{"formula": "tetragonal Cu₃AsSe₄", "sg": "No. 121", "case": "+1% biaxial strain in the (110) plane", "xc": "r²SCAN", "volume [Å³/atom]": 22}
{"formula": "SrRuSi", "sg": "P4/nmm", "xc": "PBEsol", "volume [Å³/atom]": 23}
{"formula": "monoclinic Na₆CdSn₂", "sg": "No. 12", "case": "at 2 GPa", "xc": "r²SCAN", "volume [Å³/atom]": 26}
{"formula": "monoclinic NiIr₂Si₂", "sg": "No. 12", "xc": "BEEF-vdW", "volume [Å³/atom]": 14}
{"formula": "tetragonal W₄GeSi₇", "sg": "No. 99", "xc": "r²SCAN", "volume [Å³/atom]": 14}
{"formula": "monoclinic AgGeSb₂", "sg": "No. 11", "xc": "r2SCAN+rVV10", "volume [Å³/atom]": 26}
{"formula": "rhombohedral SrPd₂Ga", "sg": "No. 166", "xc": "r2SCAN+SOC", "volume [Å³/atom]": 22}
{"formula": "tetragonal Sc₂Ti₂PSb", "sg": "No. 107", "xc": "SevenNet-l3i5 (machine-learned potential)", "volume [Å³/atom]": 19}
{"formula": "orthorhombic ScNbIr₂Bi₂", "sg": "No. 31", "xc": "r²SCAN", "volume [Å³/atom]": 22}
{"formula": "tetragonal HfPd₂Al", "sg": "No. 123", "xc": "PET-OMAD-S (machine-learned potential)", "volume [Å³/atom]": 16}
{"formula": "orthorhombic WP", "case": "+0.75% uniaxial strain along [010]", "expt.": "unstrained WP (Pnma): volume = 14.39 Å³/atom (diffraction)", "xc": "PET-OMAD-S (machine-learned potential)", "volume [Å³/atom]": 14}
{"formula": "rhombohedral In₃GaP₂Sb₂", "sg": "No. 160", "case": "+2.4% biaxial strain in the (0001) plane", "xc": "PBEsol", "volume [Å³/atom]": 29}
{"formula": "elpasolite K₂NaCuF₆", "xc": "LDA+U", "remark": "not the ground state", "volume [Å³/atom]": 13}
{"formula": "MgZn8", "sg": "I4/mmm", "xc": "LDA", "volume [Å³/atom]": 14}
{"formula": "tetragonal Ca₂Sn₂Bi", "sg": "No. 127", "xc": "r2SCAN+rVV10", "volume [Å³/atom]": 30}
{"formula": "tetragonal CuZnHgBSe₄", "sg": "No. 82", "xc": "HSE06", "volume [Å³/atom]": 21}
{"formula": "hexagonal YbPt₂B", "sg": "No. 180", "xc": "r²SCAN", "volume [Å³/atom]": 16}
{"formula": "tetragonal Ti₃Mo₅", "sg": "No. 123", "case": "+2.4% biaxial strain in the (110) plane", "xc": "r²SCAN", "volume [Å³/atom]": 16}
{"formula": "orthorhombic NbSe₃", "sg": "No. 63", "expt.": "NbSe3 (P21/m): volume = 21.39 Å³/atom (diffraction)", "xc": "r2SCAN+rVV10", "volume [Å³/atom]": 22}
{"formula": "monoclinic Pb₂TiO₅", "sg": "No. 7", "xc": "r2SCAN+rVV10", "volume [Å³/atom]": 13}
{"formula": "tetragonal SnSi₇", "sg": "No. 115", "case": "+2.4% biaxial strain in the (001) plane", "xc": "GFN1-xTB (tight binding)", "volume [Å³/atom]": 24}
{"formula": "tetragonal CuAlTe₂", "sg": "No. 122", "xc": "r²SCAN", "volume [Å³/atom]": 27}
{"formula": "cubic Ba₄GaNb₃O₁₂", "sg": "No. 229", "xc": "r²SCAN", "volume [Å³/atom]": 14}
{"formula": "orthorhombic Rb₂CuCl₂F₂", "sg": "No. 71", "xc": "r²SCAN", "volume [Å³/atom]": 22}
{"formula": "tetragonal AgSbH₆", "sg": "No. 123", "case": "P4/mmm order with 33% unlike pairs", "xc": "PET-OMat-S (machine-learned potential)", "volume [Å³/atom]": 13}
{"formula": "Sr3Bi2V3O14", "sg": "P-1", "xc": "r²SCAN", "volume [Å³/atom]": 15}
{"formula": "triclinic C₁₀H₇Br₃N₂O", "sg": "No. 2", "expt.": "volume = 12.64 Å³/atom (93 K, diffraction)", "xc": "r2SCAN+rVV10", "volume [Å³/atom]": 12}
{"formula": "monoclinic GaAlPSb", "sg": "No. 10", "xc": "r²SCAN", "volume [Å³/atom]": 25}
{"formula": "tetragonal La₂Zn₅Al₃", "sg": "No. 115", "case": "at 1.5 GPa", "xc": "SOGGA", "volume [Å³/atom]": 19}
{"formula": "monoclinic VSbO₅", "sg": "No. 15", "xc": "r2SCAN+U", "volume [Å³/atom]": 14}
{"formula": "NaBaP3O9", "sg": "P212121", "expt.": "volume = 14.02 Å³/atom (diffraction)", "xc": "B3LYP", "volume [Å³/atom]": 15}
{"formula": "In2Ga3P3TeSe2", "sg": "Pmm2", "xc": "HISS", "volume [Å³/atom]": 25}